Computed values

alumohydrocalcite (CaAl2(CO3)2(OH)4·4H2O) | r²SCAN+rVV10 | cell volume per atom 8 A^3/atom [experimental value: volume = 8.67 Å³/atom (diffraction)]
RaThP2 (space group R-3m) | r²SCAN+rVV10 | ⟨q_Bader⟩(Ra) 1.36 e | ⟨q_Bader⟩(Th) 2.11 e | ⟨q_Bader⟩(P) -1.73 e
LaTaNbGe2 (space group I-4m2) | r2SCAN | Ta NQCC (absolute value) 747 MHz | highest nuclear quadrupole resonance frequency of tantalum 160 MHz | Vzz at the Nb nucleus 3.56 ×10²¹ V/m² | η of the EFG at Nb 0.00 | Nb NQCC (absolute value) 27.6 MHz | highest nuclear quadrupole resonance frequency of niobium 4.59 MHz
Ca3Ga2O6 (space group I4/mmm), at 3 GPa | r²SCAN+D3(BJ)-ATM | minimum optical phonon frequency ω_min at the Γ point (imaginary modes negative) 97.25 cm^-1 | one-third of the trace of the high-frequency dielectric tensor 3.707 | polarization-averaged long-wavelength refractive index 1.925 | signed birefringence (nε − nω) -0.038